With r2SCAN+U, we obtain for VTl$_2$RbF$_6$ in P2$_1$/c an energy above hull (E$_{hull}$) of 4 meV/atom, a calculated density of 5.84 g/cm^3 and a formation enthalpy with spin-orbit coupling of -2.658 eV per atom.
Calculations on MgCu$_6$La$_4$S$_{10}$ in P$\bar{1}$ with r²SCAN yield an electric field gradient (EFG) V$_{zz}$ at magnesium nuclei of 1.03 ×10²¹ V/m², an electric field gradient asymmetry η at the magnesium nucleus of 0.40, a Mg quadrupolar coupling magnitude of 4.97 MHz and a highest Mg NQR frequency of 1.45 MHz.
Calculations on CBr$_4$ in I$\bar{4}$2m (at 1 GPa) with r2SCAN+D3(BJ) yield an electron effective mass of 1.07 m₀.
Calculations on ScBi$_2$Rb$_3$S$_6$ in C2/m with r2SCAN+rVV10 yield an energy above hull (E$_{hull}$) of 4 meV/atom, a cohesive energy of the solid of 3.82 eV per atom, a calculated density of 4.69 g/cm^3 and a formation enthalpy with spin-orbit coupling of -1.234 eV per atom.
With r2SCAN+U+rVV10, we obtain for MnCdTlBr$_5$ in C2/c a per-atom electron population of the occupied Tl(6s) states of 2.0, a VBM-referenced center of mass of the occupied Tl 6s partial DOS of -3.22 eV, a per-atom electron population of the occupied Tl(6p) states of 0.8, a per-atom electron population of the occupied Cd(4d) states of 10, a VBM-referenced center of mass of the occupied Cd 4d partial DOS of -7.36 eV and a per-atom electron population of the occupied Mn(3d) states of 5.2.
Calculations on NbAlO$_4$ in Pbcn (T/K = 300) with r²SCAN yield a median mean free path of heat carriers of 11 nm, a median group velocity v$_g$ of the heat carriers of 3.8 km/s and a median relaxation time of heat-carrying phonons of 3.1 ps.
Calculations on Al$_2$ScCON in R$\bar{3}$m with r2SCAN+SOC (remark: The undoped crystal's own electrons and holes change the coefficient by 10 μV/K or more up to 10¹⁹ per cm³ at 600 K and up to 10²⁰ at 900 K, and the second set's often at heavier doping and lower temperature too. Those values hang on the gap, and on giving electrons and holes the same relaxation time. r2SCAN usually makes a gap too narrow. HSE06 gives these bands a gap of 1.08 eV) yield an intrinsic a-axis conductivity normalised by the relaxation time τ at room temperature of 0.0018 ×10¹⁸ per Ω m s, an intrinsic a-axis conductivity normalised by the relaxation time τ at 600 K of 0.30 ×10¹⁸ per Ω m s, an intrinsic a-axis conductivity normalised by the relaxation time τ at 900 K of 1.9 ×10¹⁸ per Ω m s, a c-axis electrical conductivity per relaxation time σ/τ of the undoped material at room temperature of 0.00015 ×10¹⁸ per Ω m s, a c-axis electrical conductivity per relaxation time σ/τ of the undoped material at 600 K of 0.011 ×10¹⁸ per Ω m s and a c-axis electrical conductivity per relaxation time σ/τ of the undoped material at 900 K of 0.038 ×10¹⁸ per Ω m s.
Calculations on rhombohedral CsGeCl$_3$ in R3m with r2SCAN and r2SCAN+rVV10 yield a static k value of 11.0.
Calculations on AuNb$_7$ in P4/mmm with r²SCAN yield an average Bader volume of Nb of 17.2 Å^3 and an average Bader volume of Au of 23.0 Å^3.
With r²SCAN, we obtain for Cr$_4$WNb in F$\bar{4}$3m an ε′(633 nm) of 11 and an optical dielectric constant (imaginary part, 633 nm) of 44.
Calculations on BaN$_2$ in I4/mmm with r²SCAN yield an ω$_p$ of 0.63 eV, a √⟨v_F²⟩ of 1.96 ×10⁵ m/s, a ρλ of 290 ×10⁻¹⁶ Ω m², a smallest principal plasma frequency of 0.45 eV, a maximum plasma frequency of 0.88 eV and a ρλ product along the best axis of 176 ×10⁻¹⁶ Ω m².
Calculations on NiSr$_2$Ba in Pnna with r²SCAN yield an E$_f$ of 0.05 eV per atom.
Calculations on hcp Ni in P63/mmc with GGA-PBEsol yield a calculated density of 9.378 g/cm^3, a mean nearest-neighbour (NN) spacing of 2.443 Å, an a-axis lattice constant of 2.443 Å, a lattice parameter c of 4.020 Å and a minimum distance from Ni to any other atom of 2.443 Å. Experimentally, it has a = 2.5, c = 4.09 Å (α, hcp). Experimentally, Ni (Fm-3m) has a density of 8.91 g/cm³ (300 K, bulk).
With vdW-DF3-opt2, we obtain for zircon-type VYbO$_4$ an E$_f$ of -2.91 eV per atom.
With r²SCAN, we obtain for AgFeLa$_3$ in C2/m a second-order elastic constant C$_{46}$ of -2.2 GPa.
With r2SCAN+D3(BJ), we obtain for CuZn$_3$O$_4$ in Pm$\bar{3}$m a calculated density of 7.095 g/cm^3, a mean nearest-neighbour (NN) spacing of 2.116 Å, an a-axis lattice constant of 4.231 Å, a mean nearest-neighbour (NN) distance of zinc for a coordination number of 6 of 2.116 Å and a mean nearest-neighbour (NN) distance of copper for a coordination number of 6 of 2.116 Å.
With r²SCAN, we obtain for the XPS Ga 2p signal of luzonite-type In$_{0.75}$Ga$_{0.25}$As in P$\bar{4}$3m (reference: gallium, in space group 64) a binding energy relative to the valence band maximum of 1116.67 eV, a core-level ΔE$_b$ of 0.27 eV, an initial-state shift of -0.29 eV and a final-state contribution to the core-level shift of 0.56 eV.
With r²SCAN, we obtain for LiTlSeO4 in P63 a m$_e$* in the ab plane of 1.0 m₀ and an effective electron mass in the c direction of 0.92 m₀.
Calculations on Al$_2$Ca$_5$P$_6$ in Pbam with HSE06+SOC yield a S$_{undoped}$(600 K) with DOS scattering of -589 μV/K and a S$_{undoped}$(900 K) with DOS scattering of -261 μV/K.
Calculations on In$_4$IrLa in Cmcm with r²SCAN yield a DOS at the Fermi level (SOC included) of 0.34 per eV per atom.
Calculations on La3SbAsO in P21/m with r2SCAN+rVV10 yield a hydrostatic bulk modulus of 55.4 GPa.
Calculations on SnIn$_3$Ba in Imm2 with r²SCAN yield an electric field gradient (EFG) V$_{zz}$ at barium nuclei of -1.82 ×10²¹ V/m², an electric field gradient asymmetry η at the barium nucleus of 0.71, a Ba quadrupolar coupling magnitude of 10.4 MHz, a highest Ba NQR frequency of 5.61 MHz, an electric field gradient (EFG) V$_{zz}$ at tin nuclei of 1.96 ×10²¹ V/m² and an electric field gradient asymmetry η at the tin nucleus of 0.52.
With r²SCAN, we obtain for In$_4$Te$_3$ in Pnnm an E$_f$ of -0.40 eV per atom. In the lab, it shows a formation enthalpy of -235.5 kJ/mol (powder, 298.15 K, bomb calorimetry of the reaction with Te to InTe).
Calculations on V$_3$KCs$_2$F$_{12}$ in P$\bar{1}$ with r2SCAN+U yield a second-order elastic constant C$_{45}$ of 4.0 GPa, a second-order elastic constant C$_{46}$ of 0.4 GPa and a second-order elastic constant C$_{56}$ of 2.2 GPa.